DFT results

Formula; Space group; Functional; Remark; Result; lab value
InAtBr₂; #12; hybrid DFT (HSE06); -; "calculated smallest valence-to-conduction band separation at the same k-point 2.60 eV; bandgap calculated with spin–orbit coupling (SOC) 1.73 eV; calculated smallest direct gap including spin–orbit coupling (SOC) 1.92 eV"; -
ScSbTe₃; #156; HSE06+D3; -; "calculated smallest valence-to-conduction band separation at the same k-point 0.88 eV; calculated density 6.20 g/cc; E_compound − E_competing phases 28 meV per atom"; -
Cs2TlCd2Cl7; I4/mmm; hybrid DFT (HSE06); -; "calculated smallest valence-to-conduction band separation at the same k-point 4.46 eV; bandgap calculated with spin–orbit coupling (SOC) 3.90 eV; calculated smallest direct gap including spin–orbit coupling (SOC) 4.44 eV"; -
Rh₂WO₆; #136; HSEsol; -; "calculated smallest valence-to-conduction band separation at the same k-point 1.27 eV; bandgap calculated with spin–orbit coupling (SOC) 1.13 eV; calculated density 8.59 g/cc; E_compound − E_competing phases -19 meV per atom"; -
scheelite-type SrWO₄; -; hybrid DFT (HSE06); -; calculated smallest valence-to-conduction band separation at the same k-point 6.05 eV; -
CsBiGeS₄; #14; B3LYP; -; calculated smallest valence-to-conduction band separation at the same k-point 3.58 eV; -
Zn₂BeSe₃; #36; hybrid DFT (HSE06); -; "calculated smallest valence-to-conduction band separation at the same k-point 3.26 eV; bandgap calculated with spin–orbit coupling (SOC) 3.12 eV"; -
Sr₆Fe(CN₂)₂N₃; #18; hybrid DFT (HSE06); -; calculated smallest valence-to-conduction band separation at the same k-point 1.68 eV; -
AgCdAlTe₃; #8; hybrid DFT (HSE06); -; "calculated smallest valence-to-conduction band separation at the same k-point 1.30 eV; bandgap calculated with spin–orbit coupling (SOC) 1.17 eV; calculated density 5.39 g/cc; E_compound − E_competing phases 21 meV per atom"; -
Ba₄Ag₄Ge₂Te₉; #55; hybrid DFT (HSE06); -; "calculated smallest valence-to-conduction band separation at the same k-point 1.17 eV; bandgap calculated with spin–orbit coupling (SOC) 0.77 eV"; -
BaGe4O9; P321; hybrid DFT (HSE06); -; "calculated smallest valence-to-conduction band separation at the same k-point 5.22 eV; bandgap calculated with spin–orbit coupling (SOC) 5.22 eV; calculated density 5.08 g/cc; E_compound − E_competing phases -44 meV per atom"; BaGe4O9 (hexagonal): density = 5.09 g/cm³
Li₂BaCl₄; #122; hybrid DFT (HSE06); -; "calculated smallest valence-to-conduction band separation at the same k-point 6.93 eV; bandgap calculated with spin–orbit coupling (SOC) 6.91 eV"; -
pyrochlore Tm₂V₂O₇; -; hybrid DFT (HSE06); 4f levels left out; calculated smallest valence-to-conduction band separation at the same k-point 2.46 eV; -
Rb2NaMn3F12; P-1; hybrid DFT (HSE06); -; calculated smallest valence-to-conduction band separation at the same k-point 3.65 eV; -
V₂OF₈; #13; hybrid DFT (HSE06); -; "calculated smallest valence-to-conduction band separation at the same k-point 4.06 eV; bandgap calculated with spin–orbit coupling (SOC) 4.04 eV"; -
NaHF₂; #166; DFT (r2SCAN); -; calculated smallest valence-to-conduction band separation at the same k-point 7.90 eV; -
TlLaTeS; R-3m; hybrid DFT (HSE06); -; "calculated smallest valence-to-conduction band separation at the same k-point 2.06 eV; bandgap calculated with spin–orbit coupling (SOC) 1.67 eV; calculated smallest direct gap including spin–orbit coupling (SOC) 1.76 eV"; -
Rb₂AmO₄; #139; hybrid DFT (HSE06); -; calculated smallest valence-to-conduction band separation at the same k-point 1.97 eV; -
Rb₂SrPb₂S₄; #12; hybrid DFT (HSE06); -; "calculated smallest valence-to-conduction band separation at the same k-point 1.95 eV; bandgap calculated with spin–orbit coupling (SOC) 1.80 eV; calculated smallest direct gap including spin–orbit coupling (SOC) 1.80 eV"; -
Ge₂TeS; #26; hybrid DFT (HSE06); -; "calculated smallest valence-to-conduction band separation at the same k-point 1.19 eV; bandgap calculated with spin–orbit coupling (SOC) 1.05 eV"; -
NiGeIrO₆; #163; hybrid DFT (HSE06); -; calculated smallest valence-to-conduction band separation at the same k-point 1.47 eV; -
Tl₃Pm₂ErTe₆; #12; hybrid DFT (HSE06); 4f levels left out; "calculated smallest valence-to-conduction band separation at the same k-point 1.66 eV; bandgap calculated with spin–orbit coupling (SOC) 0.81 eV; calculated smallest direct gap including spin–orbit coupling (SOC) 1.45 eV"; -
C₁₄H₁₅N₃OS; #4; hybrid DFT (HSE06); -; "calculated smallest valence-to-conduction band separation at the same k-point 3.72 eV; bandgap calculated with spin–orbit coupling (SOC) 3.70 eV"; -
MoO₃; #7; hybrid DFT (HSE06); -; "calculated smallest valence-to-conduction band separation at the same k-point 2.28 eV; bandgap calculated with spin–orbit coupling (SOC) 2.28 eV"; "MoO3 (orthorhombic alpha-MoO3, Pnma): smallest direct gap = 3.2 eV (nanostructure, diffuse reflectance spectroscopy); MoO3 (α): band gap = 3.0 eV (approximate, reported values vary from 2.7 to 3.2 eV)"
C₁₀H₁₁BrN₃O₃Re; #2; r2SCAN+rVV10; -; "calculated smallest valence-to-conduction band separation at the same k-point 3.69 eV; bandgap calculated with spin–orbit coupling (SOC) 3.54 eV"; -
BiSbTe3; P2/m; hybrid DFT (HSE06); -; "calculated smallest valence-to-conduction band separation at the same k-point 0.63 eV; bandgap calculated with spin–orbit coupling (SOC) 0.14 eV; calculated smallest direct gap including spin–orbit coupling (SOC) 0.18 eV"; -
CdMnGa4S8; P-4; hybrid DFT (HSE06); -; "calculated smallest valence-to-conduction band separation at the same k-point 3.42 eV; bandgap calculated with spin–orbit coupling (SOC) 3.42 eV"; -
Ra₃Sc₂UO₉; #164; hybrid DFT (HSE06); -; "calculated smallest valence-to-conduction band separation at the same k-point 3.47 eV; bandgap calculated with spin–orbit coupling (SOC) 3.32 eV; calculated smallest direct gap including spin–orbit coupling (SOC) 3.32 eV"; -
GeTcS₃; #14; hybrid DFT (HSE06); -; "calculated smallest valence-to-conduction band separation at the same k-point 0.60 eV; bandgap calculated with spin–orbit coupling (SOC) 0.53 eV"; -
RbNa₂Ge₂Br₇; #44; hybrid DFT (HSE06); -; "calculated smallest valence-to-conduction band separation at the same k-point 1.89 eV; bandgap calculated with spin–orbit coupling (SOC) 1.86 eV"; -
La2ZnS4; P21/m; hybrid DFT (HSE06); -; "calculated smallest valence-to-conduction band separation at the same k-point 1.74 eV; bandgap calculated with spin–orbit coupling (SOC) 1.50 eV"; -
TmAgW₂O₈; #13; hybrid DFT (HSE06); 4f levels left out; "calculated smallest valence-to-conduction band separation at the same k-point 3.55 eV; bandgap calculated with spin–orbit coupling (SOC) 3.28 eV"; -